Crystal & Symmetry & Case & Theory & Result & expt. \\
\hline
CaMg$_2$Au$_4$Al & R-3m, no. 166 & - & r2SCAN meta-GGA & occupation n_5d per Au atom 9.8; occupied Au 5d band centre relative to E$_F$ -5.18 eV; occupation n_3p per Al atom 2.9; occupied Al 3p band centre relative to E$_F$ -4.29 eV & - \\
rock-salt ZnO & Fm-3m & +0.75% biaxial strain in the (110) plane & rigid-ion Morse (force field) & atomic volume 9.1 Å3/atom & unstrained ZnO (P63mc): volume 11.90 Å³/atom (298 K, diffraction) \\
Zr$_6$Zn$_{23}$Si & Fm-3m, no. 225 & - & r2SCAN meta-GGA & shear modulus G 69 GPa; E-modulus 173 GPa & - \\
Ti$_3$Ge & Pm-3n, no. 223 & - & PET-OMat-S (machine-learned potential) & v$_L$ (polycrystal) 5.637 km/s; speed of sound (shear waves, polycrystal) 2.891 km/s; Debye temperature from elastic wave velocities 382.1 K & - \\